Calculated properties

Crystal	Symmetry	experiment	Theory	Bulk modulus B [GPa]
tetragonal Nb4N3	-	-	r2SCAN	301
In4AuRhSr2	Amm2, #38	-	r2SCAN	53
antifluorite magnesium silicide	-	bulk modulus 55 GPa	PBEsol, Reuss's bound at 300 K, on the crystal relaxed again in that	53
Ca2ZrPd9	P4/mmm	-	r2SCAN	126
TlZr3S	Cmcm, #63	-	r2SCAN	120
Be3Cd2Zn2Te7	R3m	-	PBEsol	50
NiMnN2	I-42d, #122	-	PET-OMat-S (machine-learned potential)	229
CuPd2Ti3O	Fd-3m, #227	-	r2SCAN	187
Ba2Mg2Sb3	C2/m	-	PET-OMat-S (machine-learned potential)	32
AuMgF5	P-1, #2	-	r2SCAN	38
LaGeSi	Imma, #74	-	r2SCAN	75
Pd6Ba2AsP	R-3m, #166	-	r2SCAN	96
GaIn3Au2	P-4m2, #115	-	r2SCAN	72
Pt8Mg	I4/mmm, #139	-	r2SCAN	243
BaCa2F6	C2/m	-	r2SCAN	40
LiSmTe2	R-3m	-	r²SCAN+rVV10	36